Computed values

1. Ni3Cu4 (C2/m): PBEsol+DMFT electronic heat capacity coefficient γ 36.463 mJ/(mol K²)
2. Zr3Fe2Cu (P4/mmm): PBEsol+DMFT electronic heat capacity coefficient γ 12.744 mJ/(mol K²)
3. UBN (Cmcm, no. 63): DFT (r2SCAN) energy above hull 0.0 meV/atom, cohesive energy 6.70 eV/atom, states at Fermi level 0.28 per eV per atom, unenhanced Sommerfeld coefficient 1.98 mJ/(mol K²), density 12.22 g/cm³, formation energy with spin-orbit coupling -1.244 eV/atom [lab value: density = 12.39 g/cm³ (orthorhombic, X-ray density from lattice parameters, X-ray diffraction)]
4. TiCo (Pm-3m): PBEsol+DMFT electronic heat capacity coefficient γ 9.654 mJ/(mol K²)
5. NiAs-type baria (BaO): DFT (r2SCAN) lowest optical phonon at the zone centre (negative if imaginary) 79.46 cm⁻¹, mean linear thermal expansion coefficient at 300 K 15.08 10⁻⁶/K, thermal expansion coefficient across the c axis at 300 K 15.63 10⁻⁶/K, thermal expansion coefficient along the c axis at 300 K 13.97 10⁻⁶/K, mean Grüneisen parameter at 300 K 1.804, heat capacity at constant pressure at 300 K 47.50 J/(mol K) [lab value: BaO (B1, Fm-3m): linear thermal expansion coefficient = 17.8 10⁻⁶/K (293 to 1148 K); BaO (Fm-3m): linear thermal expansion coefficient = 17.8 10⁻⁶/K (mean), linear thermal expansion coefficient = 12.8 10⁻⁶/K, heat capacity = 47.34 J/(mol K) (300 K); BaO (rock salt, Fm-3m): Grüneisen parameter = 1.631 (298 K)]
6. GeSbTe3 (R3m, no. 160): r2SCAN+rVV10 energy above hull 44 meV/atom, cohesive energy 2.94 eV/atom, states at Fermi level 0.52 per eV per atom, unenhanced Sommerfeld coefficient 6.10 mJ/(mol K²), density 6.37 g/cm³, formation energy with spin-orbit coupling -0.059 eV/atom
7. PdV2Se6 (C2/m, no. 12): PBEsol+DMFT electronic heat capacity coefficient γ 27.567 mJ/(mol K²)
8. Y3Au4Al4 (Immm, no. 71): DFT (r2SCAN) energy above hull 87 meV/atom, cohesive energy 4.43 eV/atom, states at Fermi level 0.48 per eV per atom, unenhanced Sommerfeld coefficient 12.3 mJ/(mol K²), density 8.55 g/cm³, formation energy with spin-orbit coupling -0.780 eV/atom
9. TiRh5Al4 (P4/mmm, no. 123): DFT (r2SCAN) energy above hull 33 meV/atom, cohesive energy 5.72 eV/atom, states at Fermi level 0.35 per eV per atom, unenhanced Sommerfeld coefficient 8.2 mJ/(mol K²), density 8.22 g/cm³
10. trititanium aluminide (Ti3Al) (Pmmn, no. 59): PET-OMAD-S (machine-learned potential) lowest optical phonon at the zone centre (negative if imaginary) 113.7 cm⁻¹, mean linear thermal expansion coefficient at 300 K 8.699 10⁻⁶/K, mean Grüneisen parameter at 300 K 1.254, heat capacity at constant pressure at 300 K 91.32 J/(mol K), entropy at 298.15 K 103.96 J/(mol K) [lab value: Ti3Al (P63/mmc): linear thermal expansion coefficient = 12 10⁻⁶/K (296 to 1273 K)]
11. anyuiite (AuPb2): DFT (r2SCAN) energy above hull 0.0 meV/atom, cohesive energy 3.10 eV/atom, states at Fermi level 0.34 per eV per atom, unenhanced Sommerfeld coefficient 2.40 mJ/(mol K²), density 12.9 g/cm³, formation energy with spin-orbit coupling -0.041 eV/atom [lab value: formation enthalpy = -1.5 kcal/mol (298 K)]
12. Ti3Mo (Immm, no. 71): DFT (r2SCAN) energy above hull 18 meV/atom, cohesive energy 4.97 eV/atom, states at Fermi level 1.21 per eV per atom, unenhanced Sommerfeld coefficient 11.40 mJ/(mol K²), density 5.98 g/cm³ [lab value: Ti0.75Mo0.25 (alloy, β (bcc), Im-3m): Sommerfeld coefficient = 7 mJ/(mol K²)]
13. Ir4ZnAl3 (Pmmm, no. 47): a learned potential, quasi-harmonic to first order, at constant pressure, without any electrons' part, on a structure that the potential relaxed and DFT didn't heat capacity at constant pressure at 300 K by a learned potential 182.4 J/(mol K)
14. LaMgRhSi2 (I-4m2): DFT (r2SCAN) energy above hull 49 meV/atom, cohesive energy 4.86 eV/atom, states at Fermi level 0.35 per eV per atom, unenhanced Sommerfeld coefficient 4.10 mJ/(mol K²), density 5.68 g/cm³
15. Fe2IrAl3 (P4/mmm): PBEsol+DMFT electronic heat capacity coefficient γ 27.456 mJ/(mol K²)
16. ordered LaNiSn0.5Si0.5N (P4mm, no. 99): PBEsol+DMFT electronic heat capacity coefficient γ 4.880 mJ/(mol K²)
17. Co2NiTe6 (P-31m, no. 162), sheet, thickness of 2 layers: PBEsol+DMFT electronic heat capacity coefficient γ 9.252 mJ/(mol K²)
18. ordered MgS0.8Se0.2 (I4/mmm, no. 139): DFT (r2SCAN) lowest optical phonon at the zone centre (negative if imaginary) 84.92 cm⁻¹, mean linear thermal expansion coefficient at 300 K 15.49 10⁻⁶/K, mean Grüneisen parameter at 300 K 1.727, heat capacity at constant pressure at 300 K 46.48 J/(mol K), entropy at 298.15 K 54.70 J/(mol K)
19. Ca2ScAg2 (P4/mbm, no. 127): DFT (r2SCAN) energy above hull 86 meV/atom, cohesive energy 2.95 eV/atom, states at Fermi level 0.60 per eV per atom, unenhanced Sommerfeld coefficient 7.05 mJ/(mol K²), density 4.34 g/cm³
20. CrB-type YbSi: DFT (r2SCAN) energy above hull 0.0 meV/atom, cohesive energy 4.08 eV/atom, states at Fermi level 0.99 per eV per atom, unenhanced Sommerfeld coefficient 4.66 mJ/(mol K²), density 7.67 g/cm³, formation energy with spin-orbit coupling -0.755 eV/atom [lab value: density = 8.169 g/cm³ (X-ray), formation enthalpy = -102.2 kJ/mol (298 K, Knudsen effusion mass spectrometry and weight loss)]
21. Cr2Hf2C3(001) (C2/m, no. 12), 4.8 Å thick film: PBEsol+DMFT electronic heat capacity coefficient γ 24.507 mJ/(mol K²)
22. Ti3Al5 (Pmmm, no. 47): r2SCAN+DMFT at 600 K with a fixed double counting magnetic ions' share of the states at the poorer edge of the gap by DMFT, taken as 0 if there is no gap or a wide band sets it 0.00 %, electronic heat capacity coefficient by DMFT 11.36 mJ/(mol K²)
23. Ca4Ru (Ibam, no. 72): r2SCAN+rVV10 energy above hull 100 meV/atom, cohesive energy 3.01 eV/atom, states at Fermi level 0.79 per eV per atom, unenhanced Sommerfeld coefficient 9.30 mJ/(mol K²), density 2.59 g/cm³
24. Am2OCl8 (Immm, no. 71): r2SCAN+rVV10 energy above hull 251 meV/atom, cohesive energy 3.25 eV/atom, states at Fermi level 0.43 per eV per atom, unenhanced Sommerfeld coefficient 11.1 mJ/(mol K²), density 3.93 g/cm³, formation energy with spin-orbit coupling -1.639 eV/atom
25. InAl2P2As (Imm2): PET-OMAD-S (machine-learned potential) lowest optical phonon at the zone centre (negative if imaginary) 75.60 cm⁻¹, mean linear thermal expansion coefficient at 300 K 4.014 10⁻⁶/K, mean Grüneisen parameter at 300 K 0.540, heat capacity at constant pressure at 300 K 131.34 J/(mol K), entropy at 298.15 K 164.82 J/(mol K)
26. LaNi2PO (Cmcm, no. 63): PBEsol+DMFT electronic heat capacity coefficient γ 9.480 mJ/(mol K²)
27. Sc3RhCo2 (P4/mmm, no. 123): PBEsol+DMFT electronic heat capacity coefficient γ 10.230 mJ/(mol K²)
28. BaNiSn3 (I4mm), +2% biaxial strain in the (001) plane: PBEsol+DMFT electronic heat capacity coefficient γ 5.055 mJ/(mol K²)
29. Ru2Ga3 (I4/mmm, no. 139): DFT (r2SCAN) energy above hull 50 meV/atom, cohesive energy 4.57 eV/atom, states at Fermi level 0.38 per eV per atom, unenhanced Sommerfeld coefficient 4.45 mJ/(mol K²), density 9.91 g/cm³
30. Ni7Cu (Fm-3m, no. 225): PBEsol+DMFT electronic heat capacity coefficient γ 139.92 mJ/(mol K²)
31. Co9B2Ge4 (I-42m, no. 121), [001] axis strained uniaxially by +1.5%: PBEsol+DMFT electronic heat capacity coefficient γ 60.86 mJ/(mol K²)
32. Y2ZrN3 (P-3m1, no. 164): r2SCAN, quasi-harmonic to first order, at constant pressure, with the electrons' part, if any heat capacity at constant pressure at 300 K by r2SCAN 124.2 J/(mol K)